- ScY2Ge2 (Immm, #71): r²SCAN states at the Fermi level 0.42 per eV per atom
- (10-1) ordered SrSn0.5Ge0.5Te2 surface (P2/m, #10), SrGeTe2-terminated, with Te beneath, from the bulk band edges: HSE surface ionization energy 4.58 eV
- CsAu3S2 (P-3m1): r2SCAN+rVV10 highest phonon frequency 339 cm-1, highest longitudinal phonon frequency at gamma 338 cm-1, mean phonon frequency 138 cm-1, Debye temperature of the mean phonon frequency 265 K, widest phonon gap 192 cm-1, zero point energy 25.7 meV/atom
- Cd2SrCl6 (C2/m, #12): GGA-PBEsol volume 28.1 Å³/atom
- amorphous C80H20 at 2.796 g/cm³: r2SCAN+rVV10 (remark: a learned potential made the glass; the glass is under strong stress) harmonic heat capacity (100 K) 0.0679 J/(g K), harmonic heat capacity (150 K) 0.185 J/(g K), harmonic heat capacity (200 K) 0.341 J/(g K), harmonic heat capacity (250 K) 0.518 J/(g K), harmonic heat capacity (300 K) 0.700 J/(g K), harmonic heat capacity (400 K) 1.04 J/(g K)
- SrHfO3 (Pnma): rev-vdW-DF2 calculated least direct gap 4.22 eV [expt.: SrHfO3 (Pnma): band gap = 6.1 eV (film, spectroscopic ellipsometry)]
- CuPd3Sr4 (Pmm2, #25): r²SCAN width of hyperbolic range 0.00 eV, mean interband ε2 from 800 to 2500 nm 19
- (01-12) ScAuO2 surface (R-3m, #166): r²SCAN surface energy 0.82 J/m2
- La2AlSi3 (Imm2): r²SCAN permittivity at 633 nm (ε1) -1.2, permittivity at 633 nm (ε2) 17
- CuSm2BaO5 (Pnma, #62): r2SCAN+rVV10 (remark: 4f levels left out) calculated band gap 1.56 eV
- 3C-SiC (F-43m, #216), C_Si–Al_Si center: r²SCAN binding energy (positive if they attract) (Al_Si(-1) + C_Si(0) → Al_Si–C_Si(-1)) -0.01 eV
- PtLa2SrO5 (P4/mbm, #127): r²SCAN electron density of states mass 1.4 m_e, effective density of conduction states at 300 K 4.2e+19 per cm³, distance to the next conduction band 0.00 eV, hole mass 2.4 m_e, hole density of states mass 2.6 m_e, effective density of valence states at 300 K 1.1e+20 per cm³
- Sn2Sc2O5 (C2/c, #15): r2SCAN+rVV10 formation energy -2.76 eV/atom
- Al5Ti2 (I4/mmm, #139), point defect Ta_Ti, on 1 of 10 sublattice sites: r²SCAN density of states within about 0.4 eV of the Fermi level 0.639 states/eV per atom
- EuSr2I6 (C2/m, #12): r2SCAN+rVV10 energy above hull 14 meV/atom, cohesive energy 3.57 eV/atom, density 4.48 g/cm³, formation energy with spin-orbit coupling -1.881 eV/atom
- Ga2La6Ge (Immm, #71): r²SCAN calculated band gap 0.00 eV